Formula, Symmetry, Case, experimental value, Functional, Result
ScInS3, Cmc21, substitutional tin on the indium site (Sn_{In}), -, r²SCAN+rVV10 with HSE06 band edges, emission width at 300 K (hole capture at charge -1) 0.47 eV
ferric sulphate, R-3, -, "density 3.1 g/cm³ (rhombohedral, 298 K)", r²SCAN+U, shear modulus 35.6 GPa; Young's modulus 86.9 GPa; Poisson ratio 0.22; density 3.02 g/cm³; hydrostatic bulk modulus 51.4 GPa; universal anisotropy index 0.48
Y3RhPt2InSn2, Amm2, -, -, r2SCAN meta-GGA, plasma frequency 3.80 eV; rms Fermi velocity 5.31 ×10⁵ m/s; resistivity times mean free path 18.7 ×10⁻¹⁶ Ω m²; lowest plasma frequency 2.75 eV; highest plasma frequency 5.05 eV; resistivity times mean free path along best axis 10.8 ×10⁻¹⁶ Ω m²
Cr3B4, Immm, -, -, rVV10, spin moment of Cr 0.00 μB
K2NaYI6, R3, -, -, r²SCAN+SOC, hole mass (harmonic mean over directions) 0.855 m_e
Li2HfZrO2N2, P4/mmm, -, -, r2SCAN meta-GGA, mean electron effective mass 0.09 electron masses
CeCr2Al20, Fd-3m, -, -, r2SCAN meta-GGA, highest mode slope 6.9 cm-1/GPa; highest mode Gruneisen parameter 1.54; least Gruneisen parameter of modes from 50 cm-1 0.5; bulk modulus 94 GPa
ZrPtSn, F-43m, "(111) surface, ending in Zr over Pt, from the bulk band edges", -, r2SCAN meta-GGA, surface ionization energy 3.50 eV
BaAu4Zn2, I4/mmm, -, -, r2SCAN meta-GGA, theoretical band gap with spin-orbit coupling 0.00 eV
LiMn2Cl6, P1, -, -, r²SCAN+U, theoretical band gap 0.68 eV
RbOsF6, R-3m, -, -, r2SCAN meta-GGA, cohesive energy with spin-orbit coupling 4.14 eV/atom
U3Si, Pm-3m, -, volume 20.52 Å³/atom (diffraction), r²SCAN-L, volume 19.6 Å³ per atom